First-principles data

| Crystal | Space group | System | Theory | Remark | Result | lab value |
|---|---|---|---|---|---|---|
| Ag2Zn3F8 | C2/m | Li on Zn's site, site 2a at 0 0 0 | r²SCAN with HSE06 band edges | further charges may be stable; Its formation energy is below zero at every Fermi level, so either the crystal takes up this defect in bulk, or a competing phase that would limit it isn't listed | E_ZPL (electron capture, initial charge 0) 1.50 eV; Franck-Condon shift dFC for capture of an electron by a center of charge 0 1.26 eV; mean phonon energy of the q → q − 1 electron-capture transition with q = 0 44 meV; lower limit on the Huang–Rhys factor for electron capture by a center of charge 0 28.4; classical barrier for electron capture by multiphonon emission at a center of charge 0 0.01 eV | - |
| BaSrAu2Ga2 | P-3m1 | - | DFT-r2SCAN | - | unscreened Drude plasma frequency ħω_p 4.81 eV; lowest unscreened intraband plasma energy over electric-field directions 3.32 eV; position of the lowest plasmon resonance 3.24 eV; energy width of the transparent range above the plasmon 0.00 eV; −ε1/ε2 at 633 nm 0.74; total solar absorptance of an opaque surface 36 % | - |
| VAu3 | P4/nmm | - | DFT-r2SCAN | metallic, and in good metals electrons carry most of the heat | K/G 4.05; longitudinal wave speed cL 3.36 km/s; shear-wave speed cs 1.45 km/s; Debye-averaged speed of sound 1.64 km/s; Debye temperature θD 190 K; minimal lattice thermal conductivity (k_min) 0.53 W/(m K) | - |
| ZnAgKSe₂ | Cmme, No. 67 | - | r²SCAN+rVV10 | - | selenium 4p occupation number per atom 5.1; occupied Se 4p band center relative to the valence band maximum -2.48 eV | - |
| Bi₄La₂O₉ | C2, No. 5 | - | r²SCAN with spin–orbit coupling | - | Seebeck coefficient S of the undoped material in its most conductive direction at 900 K -69 uV/K; Seebeck coefficient α without doping (second most conductive axis, T = 900 K) -939 uV/K; undoped Seebeck coefficient along the third-best conducting direction at 900 K -1110 uV/K | - |
| YCu3Rh4O12 | Im-3 | - | r²SCAN+U | - | local magnetic moment on Cu 0.63 Bohr magnetons; local magnetic moment on Rh 0.43 Bohr magnetons; local magnetic moment on O 0.16 Bohr magnetons | - |
| InAg₃Sc | Cmcm, No. 63 | - | DFT-r2SCAN | - | average Bader volume per Sc atom 11.7 Å^3; average Bader volume per Ag atom 20.6 Å^3; average Bader volume per In atom 20.1 Å^3 | - |
| ZrTaSnS6 | P3m1 | - | HSE06+D3(BJ) | - | c33 55.97 GPa; c44 17.54 GPa; VRH Poisson's ratio 0.225 | - |
| La₃ON₂ | Immm, No. 71 | - | DFT-r2SCAN | - | shortest La–N distance 2.58 Å; shortest La–O distance 2.63 Å | - |
| C5H4ClN2O2Rh | P21/c | - | r²SCAN+rVV10 | - | mean net atomic charge of Rh from Bader analysis 0.68 e; mean net atomic charge of C from Bader analysis 0.62 e; mean net atomic charge of O from Bader analysis -1.19 e; mean net atomic charge of N from Bader analysis -0.82 e; mean net atomic charge of H from Bader analysis 0.22 e; mean net atomic charge of Cl from Bader analysis -0.63 e | - |
| FeY₂C₂ | C2/m, No. 12 | (001) slab, thickness t = 5.6 Å | DFT-r2SCAN | doubtful: the cell isn't fully relaxed | density of states within about 0.2 eV of the Fermi energy 0.671 states/eV per atom; spin polarisation of the electronic states near the Fermi level 44.67 %; largest single-site spin moment (m_max) 2.132 Bohr magnetons | - |
| AgCs₂F₄ | Cmce, No. 64 | - | DFT-PBEsol | - | calculated bandgap energy 0.42 eV | AgCs2F4 (phase not stated): optical gap = 2.2 eV (charge-transfer absorption, optical absorption) |
| AlN | F-43m | - | DFT-r2SCAN | - | cell volume per atom 10.4 A^3/atom | AlN (P63mc): volume = 10.43 Å³/atom (diffraction) |
| AlCr₃Y₂ | R-3m, No. 166 | - | DFT-PBEsol | - | density of states within about 0.4 eV of the Fermi energy 1.368 states/eV per atom | - |
| VP2H8Br6 | I4/m | - | DFT-HSE06 | - | calculated bandgap energy 1.76 eV | - |
| Ru₃O₄ | C2/m, No. 12 | - | DFT-r2SCAN | - | ΔEf -0.74 eV atom⁻¹ | - |
| RuTi₃ | P4/mmm, No. 123 | - | DFT-HSE06 | - | density of states within about 0.2 eV of the Fermi energy 0.835 states/eV per atom; mean magnitude of the group velocity on the Fermi surface 3.477 10⁵ m/s | - |
| WNiDyNaO₆ | P2₁, No. 4 | at T = 600 K | r²SCAN+U | - | κL 2.4 W/(m K); lattice thermal conductivity κl in the absence of isotopic disorder 2.4 W/(m K); κL at 100 nm grain size 1.9 W/(m K); phononic thermal diffusivity 0.70 mm²/s; CV 3.40 MJ/(m³ K); anharmonic phonon linewidth as a percentage of phonon frequency (weighted by heat capacity) 5.4 | - |
| CuMoTiHf | F-43m, No. 216 | - | DFT-PBEsol | - | min. optical phonon freq. at Γ (imag. as negative) 166.2 cm^-1; λe-ph 0.356; electron MFP at 300 K 5.412 nm | - |
| C₂₈H₁₆N₂ | C2/c, No. 15 | at 6 GPa | HSE06+D3(BJ) | - | cell volume per atom 8.0 A^3/atom | C28H16N2 (C2/c) at ambient pressure: volume = 10.38 Å³/atom (190 K, diffraction) |
| a-In₀.₁₄₂₉Ga₀.₁₄₂₉Zn₀.₁₄₂₉O₀.₅₇₁₄ | - | interstitial F atom (Fᵢ), ⟨…⟩ over sites | DFT-HSE06 | this method missed its lab check; a learned potential made the glass; only 3 of 6 sites gave a value; often inside a band | vertical defect level above Ev, charge state 0 to -1 3.18 eV; vertical (Franck–Condon) 0 → -1 transition level below the CBM -0.46 eV | - |
| GeVTe₆ | C2/m, No. 12 | (100) slab, terminated by 2 Te over 2 Te and Te, from the bulk band edges | r²SCAN+rVV10 | - | VBM depth below vacuum 4.76 eV | - |
| tetragonal TiGa₃(112) on top of tetragonal titanium trialuminide (112) | - | - | r²SCAN+rVV10 | - | work of separation W_sep 3.38 J/m²; closest atomic contact across the interface 2.65 Å; work function of TiGa₃ minus that of TiAl₃ -0.0881 eV | - |
| IrNaIO₆ | P312, No. 149 | - | DFT-r2SCAN | - | effective mass of electrons in the (001) plane 4.9 m₀ | - |
| Cu₂Pd₃La₃ | Cmcm, No. 63 | - | DFT-r2SCAN | - | EFG tensor eigenvalue Vzz for Cu 5.15 ×10²¹ V/m²; EFG asymmetry parameter η at the Cu site 0.16; Cu quadrupolar coupling magnitude 27.4 MHz; highest NQR transition frequency for Cu 13.8 MHz | - |
| Cu3Au-type Cu₃Pd | - | Ag on the Pd site (Ag_{Pd}), on 1 of 8 sublattice sites | r²SCAN+SOC | - | density of states within about 0.4 eV of the Fermi energy 0.311 states/eV per atom | - |
| Cu₃LuP₂ | P-3m1, No. 164 | - | DFT-PBEsol | - | ΔEf -0.57 eV atom⁻¹ | - |
| Ag2RuF8 | C2/m | - | DFT-r2SCAN | - | calculated bandgap energy 0.00 eV | - |
| orthorhombic lanthanum scandate | Pnma, No. 62 | La 3d, reference: fcc lanthanum, in space group 225 | DFT-r2SCAN | - | initial-state term of the binding energy shift ΔEB -3.40 eV | - |
| MgYbRb₂As₂ | P-4m2, No. 115 | - | r²SCAN+rVV10 | - | shortest Mg–As distance 2.83 Å; shortest Yb–As distance 2.83 Å; shortest Rb–As distance 3.61 Å | - |
| rhodium monohydride | Fm-3m, No. 225 | - | DFT-HSE06 | - | size of the largest magnetic moment inside any rhodium atomic sphere 0.85 Bohr magnetons | - |
| CdRh₂Sr₂ | Immm, No. 71 | - | DFT-r2SCAN | - | mean net atomic charge of Sr from Bader analysis 1.27 e; mean net atomic charge of Rh from Bader analysis -1.17 e; mean net atomic charge of Cd from Bader analysis -0.22 e | - |